Benchmark for CaB2O4(I)

Volume
- calculated, r2SCANh: 10.94 Å³/atom
- calculated, GGA-PBEsol: 10.93 Å³/atom
- calculated, r2SCAN0: 10.87 Å³/atom
- calculated, r2SCAN+rVV10: 10.81 Å³/atom
- calculated, HSE: 11.15 Å³/atom
- calculated, PBE0: 11.14 Å³/atom
- calculated, r²SCAN: 10.99 Å³/atom
- experiment: 10.98 Å³/atom (diffraction)

Heat capacity at 300 K
- calculated, r2SCAN, quasi-harmonic to first order, at constant pressure, with the electrons' part, if any: 104.3 J/(K mol CaB2O4)
- experiment: 103.98 J/(mol K) (heat capacity, single crystal, 298 K)
- experiment: 104 J/(mol K) (heat capacity, 298 K)

Formation energy
- calculated, HSE: -2.808 eV/atom
- calculated, PBE0: -2.814 eV/atom
- calculated, r2SCANh: -2.932 eV/atom
- calculated, r²SCAN: -2.913 eV/atom
- calculated, GGA-PBEsol: -2.76 eV/atom
- calculated, r2SCAN0: -2.959 eV/atom
- calculated, r2SCAN+rVV10: -2.949 eV/atom
- experiment: -2031 kJ/mol, or -3.0071 eV/atom (formation enthalpy, 298 K)
- experiment: -2027.1 kJ/mol, or -3.0014 eV/atom (formation enthalpy, 298 K)
- experiment: -2077 kJ/mol, or -3.075 eV/atom (formation enthalpy, 298 K)
- experiment: -2022.1 kJ/mol, or -2.994 eV/atom (formation enthalpy, 298 K)

Density
- calculated, r2SCANh: 2.72 g/cm³
- calculated, HSE: 2.67 g/cm³
- calculated, r2SCAN0: 2.74 g/cm³
- calculated, PBE0: 2.68 g/cm³
- calculated, GGA-PBEsol: 2.73 g/cm³
- calculated, r²SCAN: 2.71 g/cm³
- calculated, r2SCAN+rVV10: 2.76 g/cm³
- experiment: 2.702 g/cm³ (I)
- experiment: 2.7 g/cm³ (orthorhombic)